Experimental results

composition & method & quadrupole coupling [MHz] \\
\hline
CaMg(CO3)2 (R-3, for ²⁵Mg, by magic-angle-spinning NMR, for Mg) & experiment & 0.9 \\